Al₄B₂N₄AsP (Cm, no. 8) was studied in DFT (LDA), where its harmonic mean of the directional hole effective masses equals 0.420 m_0.

Within DFT (r2SCAN), aluminum orthoarsenate (AlAsO₄) (Cmcm, no. 63) is found to have a splitting of the top two valence bands of 0.00 eV.

Within DFT (r2SCAN), yttrium(III) phosphate (YPO₄) (Cmcm, no. 63) is found to have a V/N of 13.4 Å³ per atom. Experiment gives YPO4 (I41/amd) a volume of 11.94 Å³/atom (diffraction).

Within DFT (r2SCAN), Nb₅Zn (P4/mmm, no. 123) is found to have a density of states at the Fermi level of 0.95 per eV per atom.

CrSe₃ (P2₁/m, no. 11) was studied in hybrid DFT (HSE06), where its calculated E_g^dir equals 0.59 eV.

Ti₅C₄H (P3m1, no. 156) was studied in isotropic Eliashberg theory in r2SCAN, where its isotropic Eliashberg T_c (r2SCAN, SOC-corrected where applicable) equals 0.0 K.

La vacancy in LaCuS2 (P21/c) was studied in hybrid DFT (HSE06), where its double acceptor level (-1/-2) above E_v equals 0.60 eV, its double acceptor level (-1/-2) below E_c equals 1.60 eV, its triple acceptor level (-2/-3) above E_v equals 0.64 eV and its triple acceptor level (-2/-3) below E_c equals 1.55 eV.

Within r2SCAN+rVV10 with HSE06 band edges, Fe(110) on Hf-ended SrHfO3(101) (orthorhombic perovskite structure) is found to have an n-type SBH of 2.48 eV.

The (010) surface of Ca3Ni2Ga3 (C2/m) (4.1 Å film) was studied in HSEsol (remark: doubtful: it includes the strain energy of another functional's geometry), where its specific surface energy equals 0.97 J/m2.

Within hybrid DFT (HSE06), Rh₂In₂Sn (P3̄m1, no. 164) is found to have a frequency of the lowest Γ-point optical mode (negative values denote imaginary frequencies) of 113.5 1/cm.

Mg₂ZnTe₃ (Cc, no. 9) (temperature: 300 K) was studied in r2SCAN+rVV10, where its 50% thermal conductivity accumulation frequency at 100 nm grain size equals 44 1/cm and its 90% thermal conductivity accumulation frequency at 100 nm grain size equals 85 1/cm.

Within DFT (r2SCAN), Cs3AlGe2O7 (C2/c) is found to have a wavenumber of the most intense Raman band of 816 1/cm, an integrated intensity of the strongest Raman line as a percentage of the total of 15, a differential Raman cross section per unit volume of the strongest line of 32 ×10⁻⁹ per cm per sr, a total Raman scattering efficiency of 210 ×10⁻⁹ per cm per sr and an average ion-clamped dielectric constant of 2.71.